crystal & symmetry & case & lab value & theory & atomic volume [A^3/atom] \\
\hline
vacancy-ordered double perovskite Rb2TeBr6 & Fm-3m & - & - & PBEsol+D3 & 32.1 \\
OsIr7Al8 & Pm-3m & - & - & r2SCAN & 13.4 \\
PaCaRa₂O₆ & C2/m & - & - & r2SCAN & 17.4 \\
CaMn$_{2}$Ge$_{2}$ & I4/mmm, #139 & - & volume = 18.92 Å³/atom (diffraction) & r2SCAN & 18.9 \\
Mn$_{3}$Si (trimanganese silicide) & Pmmn, #59 & - & Mn3Si (Fm-3m): volume = 11.67 Å³/atom (diffraction) & r2SCAN & 12.5 \\
TiMoPtSi3 & Amm2 & -1.2% uniaxial strain along [001] & - & PBEsol & 14.2 \\
VSe$_{4}$At & C2/c, #15 & - & - & r²SCAN+rVV10 & 28.2 \\
alpha-sodium cobalt oxide & - & -1% biaxial strain in the (0001) plane & - & PBEsol & 9.2 \\